{"compound": "TaMo2N3", "space_group": "No. 187", "method": "DFT (PBE)", "ρ_calc [g cm⁻³]": 11.06, "formation energy with respect to competing phases [meV per atom]": 31, "E_coh [eV/atom]": 6.72, "density of states at the Fermi level [per eV per atom]": 0.36}
{"compound": "sphene (CaTiSiO5)", "space_group": "No. 15", "method": "hybrid DFT (HSE06)", "computed minimum direct band gap [eV]": 4.78}
{"compound": "NbRuAs", "space_group": "No. 186", "method": "DFT (r2SCAN)", "ρ_calc [g cm⁻³]": 9.17, "formation energy with respect to competing phases [meV per atom]": 195, "E_coh [eV/atom]": 5.61, "density of states at the Fermi level [per eV per atom]": 0.12}
{"compound": "rock-salt HfC", "space_group": "Fm-3m", "system": "-1.5% uniaxial strain along [001]", "method": "PET-OMAD-S (machine-learned potential)", "volume [Å³ per atom]": 12.1}
{"compound": "Ca7Y2O10", "space_group": "P-1", "method": "DFT (r2SCAN)", "ρ_calc [g cm⁻³]": 3.73, "formation energy with respect to competing phases [meV per atom]": 58, "E_coh [eV/atom]": 6.03}
{"compound": "FeGaF6", "space_group": "No. 148", "method": "r²SCAN+U", "computed minimum direct band gap [eV]": 3.97}
{"compound": "Hf2Ni3Be14", "space_group": "R3m", "method": "DFT (r2SCAN)", "ρ_calc [g cm⁻³]": 6.00, "E_coh [eV/atom]": 4.54, "density of states at the Fermi level [per eV per atom]": 0.31}
{"compound": "HfTi8C", "space_group": "No. 160", "method": "DFT (r2SCAN)", "ρ_calc [g cm⁻³]": 5.72, "E_coh [eV/atom]": 5.32, "density of states at the Fermi level [per eV per atom]": 0.72}
{"compound": "Fe2GeSe4", "space_group": "No. 31", "method": "DFT (r2SCAN)", "maximum on-site magnetic moment [μ_B]": 3.24, "saturation magnetic polarisation J_s [T]": 0.00, "ferromagnetic stabilization energy relative to the lowest competing magnetic order [meV per magnetic atom]": -138}
{"compound": "half-Heusler LiZnAs", "space_group": "F-43m", "method": "GW (G0W0@r²SCAN)", "computed band-gap energy [eV]": 1.72, "lab value": "band gap = 1.51 eV (300 K, optical absorption edge)"}
{"compound": "hP12-WB2", "space_group": "P63/mmc", "method": "r²SCAN+rVV10", "computed band-gap energy [eV]": 0.00, "lab value": "band gap = 0 eV (metallic, no gap)"}
{"compound": "YScAlN3", "space_group": "Pmmm", "method": "PET-OMat-S (machine-learned potential)", "volume [Å³ per atom]": 11.8}